r²SCAN+rVV10 run on Ca2SbI (R-3m) finished: density ρ = 4.00 g/cm³, energy above the convex hull of competing phases = 14 meV/atom, atomisation energy per atom = 3.65 eV/atom
DFT (PBE) run on Ti2Sc3Si3 (P63/mcm) finished: density ρ = 3.69 g/cm³, energy above the convex hull of competing phases = 10 meV/atom, atomisation energy per atom = 5.34 eV/atom, D(E_F) = 0.98 per eV per atom
DFT (PBEsol) run on AlGaIn2Sb4 (P-42m) (remark: without LO-TO splitting) finished: highest phonon wavenumber at q = 0 (without LO–TO splitting) = 298 cm-1
DFT (r2SCAN) run on Li4GeS4 (I-4) finished: density ρ = 2.09 g/cm³, atomisation energy per atom = 3.61 eV/atom; vs observed: Li4GeS4 (orthorhombic, Pnma): density = 2.248 g/cm³ (X-ray density)
DFT (r2SCAN) run on CaSiN2 (I-42d) finished: density ρ = 3.33 g/cm³, atomisation energy per atom = 5.51 eV/atom
DFT (PBE) run on UCaN2 (I41/amd) finished: density ρ = 8.53 g/cm³, energy above the convex hull of competing phases = 60 meV/atom, atomisation energy per atom = 5.90 eV/atom, D(E_F) = 0.94 per eV per atom
r²SCAN+rVV10 run on SnThBr6 (P-31c) finished: density ρ = 4.91 g/cm³, energy above the convex hull of competing phases = 57 meV/atom, atomisation energy per atom = 3.83 eV/atom
r²SCAN+rVV10 run on Th2TeSe5 (Pm) finished: density ρ = 6.85 g/cm³, energy above the convex hull of competing phases = 54 meV/atom, atomisation energy per atom = 5.11 eV/atom
vdW-DF-cx run on vacancy-ordered double perovskite Rb2TeCl6 finished: mean atomic volume = 29.8 Å³ per atom; vs observed: volume = 29.77 Å³/atom (diffraction)
hybrid DFT (HSE06) run on Al(HF2)F2 (R3) finished: theoretical bandgap energy = 10.13 eV
r²SCAN+U run on ScNi2YO6 (R3) finished: density ρ = 5.47 g/cm³, energy above the convex hull of competing phases = 75 meV/atom
optB88-vdW run on cubic Laves phase Al2Ca finished: mean atomic volume = 21.4 Å³ per atom; vs observed: volume = 21.49 Å³/atom (diffraction)